{"compound": "Ca2Cu4AsP3", "space_group": "P-4m2", "method": "r2SCAN", "average volume per atom [A^3/atom]": 16.1}
{"compound": "K3InCl6", "space_group": "P2_1/c", "measured": "volume 27.65 Å³/atom (295 K, diffraction)", "method": "r2SCAN+rVV10", "average volume per atom [A^3/atom]": 27.6}
{"compound": "ZrTaAu", "space_group": "P4/nmm", "method": "HSE06", "average volume per atom [A^3/atom]": 19.2}
{"compound": "BeHgSn2As4", "space_group": "I-4", "method": "PET-MAD-S 1.6 (machine-learned potential)", "average volume per atom [A^3/atom]": 25.2}
{"compound": "K2CdSnS4", "space_group": "C2", "method": "PET-OMAD-S+D3(BJ) (machine-learned potential)", "average volume per atom [A^3/atom]": 25.9}
{"compound": "AgCoCrF6", "space_group": "P-31c", "method": "r2SCAN+U", "average volume per atom [A^3/atom]": 13.8}
{"compound": "LiFeVSe3", "space_group": "P2_1/m", "method": "r2SCAN", "average volume per atom [A^3/atom]": 19.3}
{"compound": "Ba2HfZrSe6", "space_group": "Fm-3m", "method": "r2SCAN+rVV10", "average volume per atom [A^3/atom]": 28.4}